compound  symmetry  case  theory  remark  result  expt.
La2BeO4  P21/c  -  r2SCAN, of the electrons alone, at long wavelengths  -  birefringence 0.063; refractive index 2.122  -
La2MgSnO6  P2_1/c  electrons in the conduction band  HSE06+SOC  -  highest power factor over relaxation time (with a coefficient of at least 100 microvolt per K, 300 K) 3.3 ×10¹⁰ W/(m K² s); highest power factor over relaxation time (with a coefficient of at least 100 microvolt per K, 600 K) 8.3 ×10¹⁰ W/(m K² s); highest power factor over relaxation time (with a coefficient of at least 100 microvolt per K, 900 K) 14 ×10¹⁰ W/(m K² s)  -
Mn2GeBr6  P-31c  -  HSE  -  net moment 1.11 μB per atom  -
alpha-quartz GeO2  P3121  Si on Ge's site next to a vacancy of Ge  HSE  Si_Ge–v_Ge(-4) may not be converged; Si_Ge–v_Ge can rearrange into a lower defect; v_Ge(-4) may not be converged; v_Ge can rearrange into a lower defect  binding energy (positive if they attract) (Si_Ge(0) + v_Ge(-4) → Si_Ge–v_Ge(-4)) -0.37 eV  -
C16H8F6O6S2  P-1  -  HSE06+D3  doubtful  hole mass (harmonic mean over directions) 3.349 m_e  -
TiRuGe  Ima2  -  r2SCAN+SOC  The undoped crystal's own electrons and holes change the coefficient by 10 μV/K or more up to 10²¹ per cm³ at 300 K, up to 10²¹ at 600 K and up to 10²¹ at 900 K, and the second set's often at heavier doping and lower temperature too. Those values, of which some even have their sign reversed, hang on the overlap, and on giving electrons and holes the same relaxation time. HSE06 gives these bands no gap  undoped Seebeck coefficient with scattering by density of states (300 K) 10 μV/K; undoped Seebeck coefficient with scattering by density of states (600 K) -2 μV/K; undoped Seebeck coefficient with scattering by density of states (900 K) -10 μV/K  -
α-tin monosulfide  -  Sn_{S} defect  r2SCAN+rVV10 with HSE06 band edges  further charges may be stable  zero phonon line (hole capture at charge -1) 0.66 eV; relaxation energy (hole capture at charge -1) 0.22 eV; mean phonon energy (hole capture at charge -1) 19 meV; lower bound on the Huang Rhys factor (hole capture at charge -1) 11.5; classical barrier to nonradiative capture (hole capture at charge -1) 0.22 eV; emission peak if radiative (hole capture at charge -1) 0.44 eV  -
BaAg2GeTe3S  P1  -  r2SCAN+rVV10  -  elastic constant (C44) 15.4 GPa; elastic constant (C55) 15.2 GPa; elastic constant (C66) 18.6 GPa; elastic constant (C14) -2.4 GPa; elastic constant (C15) 6.8 GPa; elastic constant (C16) 0.6 GPa  -
B3 aluminum arsenide  -  +4.5% shear strain between [001] and [110]  GGA-PBEsol  without LO-TO splitting  top optical phonon 357 cm⁻¹  unstrained AlAs (zinc blende, F-43m): highest zone-centre phonon 363 cm⁻¹ (Raman)
copper manganese arsenide  Pnma  -  r²SCAN  -  bulk over shear modulus 2.58; longitudinal sound speed 4.50 km/s; transverse sound speed 2.27 km/s; mean sound speed 2.55 km/s; Debye temperature 306 K; minimum lattice thermal conductivity 0.82 W/(m K)  Debye temperature 274 K (orthorhombic TiNiSi-type, single crystal, calorimetric, low-temperature heat capacity fit)
tin tetrabromide  P-43m  -  rev-vdW-DF2  -  lowest optical phonon at the zone centre (negative if imaginary) 50.05 cm⁻¹  -
Y2Pd7Al12  P-6  -  r²SCAN  -  states at the Fermi level per eV per atom of its element (Y 4d) 0.46; states at the Fermi level per eV per atom of its element (Pd 4d) 0.11; states at the Fermi level per eV per atom of its element (Al 3p) 0.17  -
Na3Li3Fe2F12  Ia-3d  -  r2SCAN+U and HSE06  -  highest polar longitudinal frequency 630 cm-1  -
Ba2AuBi  Fm-3m  -  r2SCAN+rVV10  -  mean Bader basin volume (Ba) 28.5 Å³; mean Bader basin volume (Au) 37.7 Å³; mean Bader basin volume (Bi) 47.1 Å³  -
Rb3NpGe2O8  C2/m  -  r2SCAN+U  -  net moment 0.14 μB per atom  -
rhombohedral BiAlO3  R3c  Ga substituting for Bi, 1 in 8  HSE  -  calculated widest gap near the Fermi level 4.196 eV; calculated gap between filled and empty levels 4.196 eV  -
Ca2Pt6Si3  P31m  Sn_{Si} defect, 1 in 9  r²SCAN  -  substitution energy 1.14 eV  -
KGa4AlSnP6  P3m1  -  HSE  -  calculated least direct gap 1.35 eV; density 3.71 g/cm³; energy above competing phases 24 meV/atom  -
amorphous zirconium aluminum yttrium oxide (Zr0.51Al0.3Y0.19O1.755)  -  -  r2SCAN with HSE06's shift  a learned potential made the glass  calculated Tauc gap 5.37 eV; refractive index at 633 nm 2.014  -
Fe5Al4  I4/mmm  -  r²SCAN  -  wavelength (dip in reflectance) 560 nm; reflectance (dip in reflectance) 49 %  -
YAg2  I4/mmm  -  r²SCAN  -  cohesive energy 3.60 eV per atom  -
CaLaAuTe3  P2_1/m  -  r2SCAN+rVV10  -  electron mass (at 5° from a) 0.24 m_e; electron mass (along b) 0.33 m_e; electron mass (at 5° from the normal to the ab plane) 1.4 m_e  -
CsZn3F9  P6/mmm  -  r²SCAN  -  daylight through a 10 nm film 91 %; width of hyperbolic range 0.00 eV; mean interband ε2 from 800 to 2500 nm 2.8  -
oxalic acid  P2_1/c  at 2 GPa  DD-PBE0  -  calculated band gap 7.09 eV  -